According to HSE06, the Y-Sr pair (Y(Hf)–Sr(Hf)) in ordered Hf0.5Zr0.5O2 in No. 7 (ordered alloy) (remark: shallow levels aren't counted) has a minimum stable defect charge q of -3 e. According to PBEsol, a neutral Sb-on-Cd antisite defect (Sb(Cd)) in BaCaCdSb2 in No. 36 (30-atom supercell, referenced to the pure elements) has a defect formation enthalpy ΔH_f of 1.54 eV. At the r2SCAN+U+rVV10 level, TlCuMnCl6 in No. 5 shows a distance to the convex hull of 80 meV atom⁻¹, a mass per unit volume of 3.77 g/cc and a SOC-corrected formation energy of -1.016 eV/atom. According to rev-vdW-DF2, Pt2S2SeTe in P1 (Cm order with 46% unlike pairs) has a calculated band-gap energy of 0.00 eV. According to HSE06+D3, γ-cuprous iodide in No. 216 has a calculated band-gap energy of 2.74 eV. In the lab, CuI (F-43m) shows a band gap of 3.1 eV (approximate value). According to r2SCAN, V5MoGe2 in No. 115 has an unscreened free-carrier plasma energy ħω_p of 2.86 eV, a minimum unscreened ħω_p over polarizations of 2.54 eV, an energy of the lowest-lying plasmon of 21.72 eV, a solar absorptivity of the opaque material of 38 %, a visible light transmittance of a 10 nm film of 13 % and a width of the hyperbolic frequency range of 0.00 eV. At the HSE06+BSE level, BaMgAg2V2O8 in No. 147 shows a lowest direct exciton binding energy of 1.228 eV, a lowest bright exciton energy of 3.316 eV and a RI at 589 nm (incl. excitons) of 2.144. According to r2SCAN, Ca3Pt2Ga2 in No. 57 has a bulk resistivity times mean free path along the axis where the product is largest of 81.1 ×10⁻¹⁶ Ω m². At the BEEF-vdW level, Zr2Pt2Te3Se5 in No. 6 (under uniaxial strain of -0.8% in the [010] direction) shows a strain-induced change in total energy of 0.502 meV atom⁻¹ and a uniaxial tensile stress (negative in compression) of -0.667 GPa. According to r2SCAN, Nb2V5CrBeB4 in No. 124 has a formation energy per atom of -0.55 eV/atom. At the r2SCAN level, Ta3C2 in No. 166 (remark: metallic, and in good metals electrons carry most of the heat) shows a Wiedemann–Franz estimate of κ_e at T = 300 K of 52 W m-1 K-1, a B/G of 1.64, a speed of longitudinal sound waves of 5.98 km s⁻¹, a S-wave velocity V_S of 3.47 km s⁻¹, a mean sound velocity v_m of 3.85 km s⁻¹, a θ_D of 491 K and a minimum lattice thermal conductivity of 1.3 W m-1 K-1. At the r2SCAN level, CsAcSeTe in No. 160 shows a lowest q = 0 optical phonon frequency ν_opt (minus sign if imaginary) of 47.73 cm^-1. According to r2SCAN, MgVFe4 in F-43m has a main component V_zz of the EFG tensor at Mg of 0.00 ×10²¹ V/m², a main component V_zz of the EFG tensor at V of 0.00 ×10²¹ V/m², a main component V_zz of the EFG tensor at Fe of -10.2 ×10²¹ V/m² and a η of the EFG at Fe of 0.00. According to r2SCAN, MgGa2F6 in No. 15 has a second-order elastic constant C11 of 68.9 GPa, a second-order elastic constant C12 of 25.2 GPa, a second-order elastic constant C13 of 31.6 GPa, a second-order elastic constant C22 of 28.6 GPa, a second-order elastic constant C23 of 12.4 GPa and a second-order elastic constant C33 of 104 GPa. At the r2SCAN+U level, LiCuO2 in C2/m (temperature: 300) shows a lattice thermal conductivity along the most conductive direction at 300 K (BTE, r2SCAN+U) of 33.27 W m-1 K-1, a r2SCAN+U BTE mean phonon thermal conductivity at 300 K neglecting phonon-isotope scattering of 15.74 W m-1 K-1, a 4-phonon to total scattering rate ratio τ_4ph⁻¹/τ_tot⁻¹ for heat-carrying modes (phonon BTE, r2SCAN+U, 300 K) of 15.0 %, a mean free path at which the normalized cumulative κ_ph reaches 0.5 at 300 K in r²SCAN+U BTE calculations of 15.9 nm, a r2SCAN+U phonon thermal conductivity in the a direction at 300 K from Boltzmann transport theory of 6.12 W m-1 K-1 and a κ_lat,b (300 K, BTE, r²SCAN+U) of 33.27 W m-1 K-1. According to r2SCAN, In5AlP4Sb2 in No. 6 has an Al-site bond length averaged over the 4 nearest neighbours of 2.558 Å. According to r2SCAN, ordered PdIn0.25Al0.75 in No. 166 has a main component V_zz of the EFG tensor at In of 0.25 ×10²¹ V/m², a η of the EFG at In of 0.00, an unsigned quadrupole coupling constant (QCC) of In of 4.73 MHz and a highest nuclear quadrupole resonance frequency of indium of 0.788 MHz. According to r2SCAN+U, Li2Fe2Si4O11 in No. 2 has a VBM offset between the two spin channels of 1.16 eV and an absolute difference between majority- and minority-spin CBM energies of 0.11 eV. At the r2SCAN level, Hf3AuC2 in No. 194 shows a CIELAB lightness L* of 77, a colour parameter a* of 2, a CIELAB b* (+ yellow, − blue) of 16 and a C* (CIELAB color) of 16. At the r2SCAN+rVV10 level, glassy Hf0.78La0.17Mg0.05O1.865 (remark: a learned potential made the glass) shows a mass density ρ_m of 8.567 g/cc, a tensile modulus of 132 GPa, a mean cation coordination number of 6.41, a mean nearest-neighbour bond distance of 2.184 Å and an energy of formation ΔE_f of -3.71 eV/atom. According to r2SCAN, Bi2SiN2O2 in No. 164 (fixed Bi2CN2O2 cell) has a CBM effective mass of 0.63 m_0. At the r2SCAN+rVV10 level, pilsenite (Bi4Te3) shows a number of electrons in occupied 5p states per Te atom of 4.3 and a tellurium 5p band centre (filled states only, Fermi level at zero) of -3.12 eV. According to r2SCAN+rVV10, Tl3Sn2TaSe6 in No. 12 has a number of electrons in occupied 6s states per Tl atom of 1.9, a centre of gravity of the occupied Tl 6s states with respect to the top of the valence band of -5.51 eV, a number of electrons in occupied 6p states per Tl atom of 1.0, a number of electrons in occupied 5s states per Sn atom of 1.8, a centre of gravity of the occupied Sn 5s states with respect to the top of the valence band of -6.19 eV and a number of electrons in occupied 5p states per Sn atom of 1.7. At the r2SCAN level, spinel CuCo2Se4 shows a main component V_zz of the EFG tensor at Cu of 0.00 ×10²¹ V/m², a main component V_zz of the EFG tensor at Co of -2.15 ×10²¹ V/m², a η of the EFG at Co of 0.00, an unsigned quadrupole coupling constant (QCC) of Co of 21.8 MHz, a highest nuclear quadrupole resonance frequency of cobalt of 4.67 MHz and a main component V_zz of the EFG tensor at Se of 1.07 ×10²¹ V/m². At the r2SCAN level, Er(SeO3)Cl in No. 62 (temperature: 600 K) shows a lattice contribution to the thermal conductivity along a within one grain of size 100 nm of 0.60 W m-1 K-1, a κ_L ∥ b (within one 100 nm grain) of 1.7 W m-1 K-1 and a phonon thermal conductivity in the c direction inside one 100 nm grain of 1.1 W m-1 K-1. According to HSE06, K3RuO3 in Cmcm has a largest magnitude of the magnetisation integrated over one Ru-centred atomic sphere of 0.51 Bohr magnetons and a largest magnitude of the magnetisation integrated over one O-centred atomic sphere of 0.12 Bohr magnetons. According to PBEsol, CoNiPt2 in Pmmm (4 + 4 superlattice) has a mean bond length at the Co site for 12-fold coordination of 2.631 Å. At the r2SCAN level, MgCdAs4 in F222 shows an acceptor ionisation energy in the hydrogen-like model of 19.1 meV, an orbit radius of an acceptor-bound hole in the hydrogenic model of 25.8 Å and an effective static dielectric constant seen by a point charge of 14.5. According to r2SCAN+rVV10, La2PS in R-3m has a reflectivity for light of wavelength 450 nm of 28 %, a reflectivity for light of wavelength 550 nm of 22 %, a reflectivity for light of wavelength 633 nm of 12 % and a reflectivity for light of wavelength 650 nm of 10 %. At the GW (G0W0@PBE) level, cadmium metastannate (CdSnO3) in No. 62 shows a calculated maximum bandgap in the neighbourhood of the Fermi energy of 1.990 eV and a calculated occupied-unoccupied gap of 1.990 eV. In the lab, it shows a band gap of 3.0 eV (powder). According to r2SCAN, Ba16Pt3Au5 in No. 8 has a density of states at the Fermi level with spin-orbit coupling of 0.54 per eV per atom. According to r2SCAN, beta-molybdenum digermanide (remark: metallic, and in good metals electrons carry most of the heat) has a Wiedemann–Franz estimate of κ_e at T = 300 K of 27 W m-1 K-1, a B/G of 1.17, a speed of longitudinal sound waves of 6.54 km s⁻¹, a S-wave velocity V_S of 4.13 km s⁻¹, a mean sound velocity v_m of 4.55 km s⁻¹, a θ_D of 549 K and a minimum lattice thermal conductivity of 1.4 W m-1 K-1.